crystal, symmetry, case, method, mean atomic volume [Å³/atom], experimental value
triclinic Cl9 In1 Li1 Nb3, P-1, -, DFT-r2SCAN, 23.4, -
orthorhombic S1 Zr1, Cmcm, -, DFT-r2SCAN, 17.7, S1 Zr1 (P4/nmm): volume = 19.88 Å³/atom (diffraction)
monoclinic Os1 Rh2 Ta1, C2/m, -, optPBE-vdW, 15.0, -
monoclinic Ge2 Ru1, C2/m, [100] axis strained uniaxially by -1%, DFT (LDA), 15.2, -
hexagonal Sb1 Sc1, P6_3/mmc, -, DFT-r2SCAN, 25.7, Sb1 Sc1 (Fm-3m): volume = 24.87 Å³/atom (diffraction)
monoclinic At1 O7 Sr3, Cm, -, DFT-r2SCAN, 16.3, -
Li8TiO6, R-3, -, DFT-r2SCAN, 8.2, -
tetragonal Be1 Pb1 S4 Zn2, I-42m, -, PET-OMat-S (machine-learned potential), 21.3, -
rhombohedral Fe1 O3 Sc1, R-3c, -, MACE-MPA-0 (machine-learned potential), 11.1, -
trigonal Ag2 Cr1 O2, P-3m1, -, DFT-PBEsol, 12.7, -
monoclinic Mn2 Ni1 Pd3, C2/m, [010] axis strained uniaxially by -1.6%, optPBE-vdW, 14.4, -
tetragonal Be1 Mg2 Se4 Zn1, I-42m, -, PET-MAD-S 1.6+D3(BJ) (machine-learned potential), 22.5, -
Ca2PbBr6, C2/m, +1.2% biaxial strain in the (001) plane, rVV10, 34.0, -
hexagonal Ba1 Rh3 Zn2, P6/mmm, -, DFT-r2SCAN, 18.1, -
monoclinic Ge1 Si1 Ti1, C2/c, -, DFT-r2SCAN, 14.9, -
trigonal Cs2 O7 Tl12, P-3, -, r²SCAN+rVV10, 24.6, -